We ran r²SCAN+rVV10 on rhombohedral cesium terbium sulfide CsTbS2 [R-3m] and found that its quadrupole coupling size (S) is 0.332 MHz and its highest NQR line (S) is 0.166 MHz.
When Pb2CdSnTe4 [P2/m] is calculated with r²SCAN, the formation energy is -0.41 eV/atom.
We ran r²SCAN on tetragonal strontium palladium gallium antimonide Sr2Pd4Ga3Sb [P-4m2] and found that its states at the Fermi level is 0.37 per eV per atom.
We ran r²SCAN+rVV10 on monoclinic C10H6CdN10O6 [C2/c] and found that its theoretical least direct gap is 1.62 eV.
We ran r²SCAN on trigonal BiGeSbO6 [P312] and found that its gap slope with pressure is 14.0 meV/GPa, its theoretical gap slope with log volume is -2.13 eV, its theoretical least direct gap slope with log volume is -2.14 eV and its hydrostatic bulk modulus is 153 GPa.
We ran GGA-PBEsol on tetragonal Li2CuAsS4 [I-42m] and found that its mean electron effective mass is 0.38 m_e.
When a neutral Al vacancy (V_Al) in rhombohedral intermetallic LaAu4ZnAl2 [R-3m] (32-atom supercell, elemental reference states) is calculated with optB88-vdW (remark: doubtful: it includes the strain energy of another functional's geometry), the formation energy is 1.37 eV.
When Mg2GeS4 [I-42m] is calculated with r²SCAN, the isochoric specific heat at 298 K is 0.613 J/(g K).
When NiTa4Te4 [Pbam] is calculated with r²SCAN+rVV10, the net magnetic moment is 0.05 μB/atom.
We ran HSE06+D3 on C16H11BrO [P1] and found that its theoretical smallest direct gap is 3.168 eV.
When monoclinic ScSeS [C2/m] is calculated with HSE06 + spin-orbit coupling, the undoped conductivity over relaxation time (best conducting, 600 K) is 0.0019 ×10¹⁸ per Ω m s, the undoped conductivity over relaxation time (best conducting, 900 K) is 0.078 ×10¹⁸ per Ω m s, the undoped conductivity over relaxation time (second, 600 K) is 0.0012 ×10¹⁸ per Ω m s, the undoped conductivity over relaxation time (second, 900 K) is 0.040 ×10¹⁸ per Ω m s, the undoped conductivity over relaxation time (third, 600 K) is 0.00056 ×10¹⁸ per Ω m s and the undoped conductivity over relaxation time (third, 900 K) is 0.021 ×10¹⁸ per Ω m s.
Measurements on AgRhO2 (R-3m) find a band gap of 1.7 eV (powder, diffuse reflectance). When 3R-AgRhO2 is calculated with HSE, the theoretical band gap is 2.13 eV.
We ran r²SCAN on tetragonal YbClF [P4/nmm] and found that its electron Frohlich coupling is 2.59, its electron polaron binding is 84 meV, its electron polaron mass is 1.0 m_e and its mean longitudinal polar phonon is 31 meV.
We ran r²SCAN+rVV10 on I41/amd YSi2(001) on Fm-3m Cu(100), fit 2 and found that its work of separation is 2.82 J/m², its shortest distance across is 2.26 Å and its contact potential is 0.0393 eV.
We ran r²SCAN+rVV10 on RbLaMgSe3 [Cmcm] and found that its quadrupole coupling size (La) is 41.9 MHz, its highest NQR line (La) is 8.84 MHz, its field gradient Vzz (Mg) is -1.33 ×10²¹ V/m², its field gradient's asymmetry (Mg) is 0.16, its quadrupole coupling size (Mg) is 6.40 MHz and its highest NQR line (Mg) is 1.91 MHz.
When a-Ge15Te78Se7 is calculated with r²SCAN+rVV10 (remark: a learned potential made the glass), the harmonic heat capacity (500 K) is 0.213 J/(g K) and the harmonic heat capacity (600 K) is 0.214 J/(g K).